DFT results

DFT-PBEsol predicts that Pt5RuZn4 [P4/mmm] has a volume per atom of 14.2 A^3/atom.

DFT (r2SCAN) gives Y3Mg3Pd2Ag [P-62m] a volume per atom of 22.2 A^3/atom.

MACE-MPA-0 (machine-learned potential) gives GaNi4SbZr2 [P-3m1, No. 164] a volume per atom of 15.4 A^3/atom.

r2SCAN+D3(BJ) predicts that AgAlSe2 [P-4m2] (+3% biaxial strain in the (001) plane) has a volume per atom of 24.8 A^3/atom. When unstrained AgAlSe2 (I-42d) is measured, the volume is 23.83 Å³/atom (diffraction).

DFT (r2SCAN) gives Co13Cu5Y6 [R-3m, No. 166] a volume per atom of 14.8 A^3/atom.

DFT (r2SCAN) gives Ga2V2Zr [I4/mmm, No. 139] a volume per atom of 16.3 A^3/atom.

r2SCAN+rVV10 predicts that K4O4Pu [P-1, No. 2] has a volume per atom of 24.5 A^3/atom.

DFT (r2SCAN) gives AgInSTe [I2_12_12_1, No. 24] a volume per atom of 28.9 A^3/atom.

r2SCAN+rVV10 gives I2Y [R3m, No. 160] a volume per atom of 35.9 A^3/atom.

DFT-PBEsol predicts that Hf3Sn [Pm-3m, No. 221] has a volume per atom of 21.0 A^3/atom.

DFT (r2SCAN) gives AlGa2Ni3 [Cmmm, No. 65] a volume per atom of 11.8 A^3/atom.

DFT (r2SCAN) predicts that AlPd6W [P4/mmm, No. 123] has a volume per atom of 14.7 A^3/atom.

PBE+D3 gives CrB-type YSi [Cmcm] a volume per atom of 21.0 A^3/atom.

DFT-PBEsol gives ScGe2SbSe5 [Cm] a volume per atom of 24.1 A^3/atom.

LAK predicts that GaMnV [I4mm, No. 107] (-0.75% uniaxial strain along [001]) has a volume per atom of 13.0 A^3/atom.

DFT (r2SCAN) predicts that Tl2U3NpO12 [R-3m] has a volume per atom of 20.0 A^3/atom.

r2SCAN+D3(BJ) predicts that C7H5ClO2 [P2_1, No. 4] has a volume per atom of 10.4 A^3/atom. In the lab, it shows a volume of 11.10 Å³/atom (298 K, diffraction).

DFT-PBEsol gives B2Ba2O6Sr [C2/m, No. 12] a volume per atom of 14.4 A^3/atom.

PBEsol+D3 predicts that In2Al2N3As [Cmm2] (at 1.5 GPa) has a volume per atom of 15.0 A^3/atom.

DFT (r2SCAN) gives BaHf6N9 [R-3, No. 148] a volume per atom of 15.7 A^3/atom.

r2SCAN+rVV10 gives a disordered solid solution of Mg0.375Cd0.625GeAs2 [I-42d, No. 122] a volume per atom of 24.7 A^3/atom.

DFT-PBEsol predicts that Fe2InY2 [Cmmm, No. 65] has a volume per atom of 20.0 A^3/atom.

DFT (r2SCAN) predicts that AuCa2Pt3Sn4 [P-4m2, No. 115] has a volume per atom of 22.8 A^3/atom.

DFT (r2SCAN) gives Ac2CaIrO6 [P2_1/c, No. 14] a volume per atom of 14.4 A^3/atom.

r2SCAN+rVV10 gives ScTe2Y [R-3m, No. 166] a volume per atom of 27.0 A^3/atom.

MACE-MPA-0 (machine-learned potential) predicts that Ni8Zn [I4/mmm, No. 139] has a volume per atom of 11.1 A^3/atom.

DFT (r2SCAN) predicts that B3CNb3 [Cmcm, No. 63] has a volume per atom of 10.5 A^3/atom. As measured, it has a volume of 10.47 Å³/atom (diffraction).

DFT (r2SCAN) predicts that MgCoNiAl [F-43m] has a volume per atom of 12.5 A^3/atom.

DFT (r2SCAN) gives CrGe3Sm [P6_3/mmc, No. 194] a volume per atom of 18.9 A^3/atom.

DFT (r2SCAN) predicts that Co5Cu [Amm2, No. 38] has a volume per atom of 10.8 A^3/atom.

SevenNet-l3i5 (machine-learned potential) gives M-type lutetium orthotantalate a volume per atom of 12.0 A^3/atom. In the lab, LuTaO4 (P2/c) shows a volume of 11.92 Å³/atom (diffraction).

DFT (r2SCAN) predicts that O6RuScTi [P-31c, No. 163] has a volume per atom of 11.1 A^3/atom.